First-principles data

| Crystal | Symmetry | Case | Theory | Average volume per atom [Å^3/atom] | observed |
|---|---|---|---|---|---|
| TaPd8 | I4/mmm | - | DFT (r2SCAN) | 15 | - |
| trigonal vanadium molybdenum carbide VMoC | P3m1 | - | DFT (r2SCAN) | 12 | - |
| trigonal strontium aluminum carbide SrAl2C2 | P-3m1 | - | r²SCAN+SOC | 14 | - |
| rhombohedral gadolinium scandium osmium oxide Gd7Sc8OsO16 | R3m | - | DFT (r2SCAN) | 17 | - |
| orthorhombic Ca5Al2Bi6 intermetallic | Pbam | - | r²SCAN+rVV10 | 31 | - |
| Na8Sb2S | C2/m | - | r²SCAN+rVV10 | 26 | - |
| monoclinic lithium hydroselenide (LiHSe) | Cc | +1.6% uniaxial deformation along [001] | DFT (r2SCAN) | 18 | - |
| rhombohedral cesium technetium fluoride CsTcF6 | R-3m | - | DFT (r2SCAN) | 18 | - |
| C10H28ClN5O11S | C2 | - | r²SCAN+rVV10 | 8 | - |
| monoclinic nickel monogermanide (NiGe) | C2/m | +1% equibiaxial strain in (001) | r²SCAN+rVV10 | 13 | unstrained NiGe (Pnma): volume = 13.40 Å³/atom (diffraction) |
| orthorhombic Mn3FeAl6 intermetallic | Amm2 | - | PET-OMat-S (machine-learned potential) | 13 | - |
| monoclinic Mn3Pd2PtNi6 intermetallic | C2/m | - | DFT (r2SCAN) | 13 | - |
| triclinic Ag2Zn3SiAs4 | P1 | - | r²SCAN+rVV10 | 21 | - |
| hexagonal CeMgAg intermetallic | P-62m | - | DFT (r2SCAN) | 26 | - |
| tetragonal Hf3TiPd2 intermetallic | P4mm | -2.4% equibiaxial strain in (001) | MACE-MPA-0 (machine-learned potential) | 18 | - |
| orthorhombic Cu3PSe2S2 | Pmn21 | - | DFT (r2SCAN) | 19 | - |
| rhombohedral rubidium copper phosphide Rb3Cu3P2 | R-3m | - | r²SCAN+rVV10 | 25 | - |
| monoclinic NiMnIO6 | C2/c | - | r²SCAN+U | 11 | - |
| tetragonal barium strontium titanium oxide BaSr4Ti5O15 | P4/mmm | - | DFT (r2SCAN) | 12 | - |
| orthorhombic nickel rhodium arsenide NiRhAs | Pnma | - | DFT (r2SCAN) | 13 | NiRhAs (P4/nmm): volume = 12.93 Å³/atom (diffraction) |
| tetragonal MgLa3Y2 intermetallic | P4/mmm | +0.75% uniaxial deformation along [110] | MACE-MPA-0 (machine-learned potential) | 34 | - |
| tetragonal Al3P2As | I-4m2 | - | DFT (PBEsol) | 21 | - |
| rhombohedral Fe2Co2Rh intermetallic | R-3m | - | DFT (r2SCAN) | 12 | - |
| rhombohedral manganese germanide Mn3Ge | R-3m | - | DFT (r2SCAN) | 14 | - |
| rhombohedral silver technetium fluoride Ag6TcF12 | R-3 | - | DFT (r2SCAN) | 15 | - |
| monoclinic magnesium manganese oxide MgMn5O6 | P21 | - | r²SCANh | 13 | - |
| tetragonal silver mercury gallium telluride AgHg2GaTe4 | I-42m | -2.4% equibiaxial strain in (001) | BEEF-vdW | 35 | - |
| rhombohedral nickel iron niobium oxide Ni2FeNbO6 | R3 | - | r²SCAN+U | 10 | - |
| monoclinic LaGeF7 | P21/c | - | DFT (r2SCAN) | 15 | - |
| monoclinic silver bismuth oxide AgBi3O6 | P2/m | - | MACE-MPA-0 (machine-learned potential) | 16 | - |
| cubic TaNbWMo intermetallic | F-43m | - | DFT (r2SCAN) | 17 | - |
| orthorhombic aluminum titanium oxide AlTi2O5 | Cmcm | - | r²SCAN+rVV10 | 11 | - |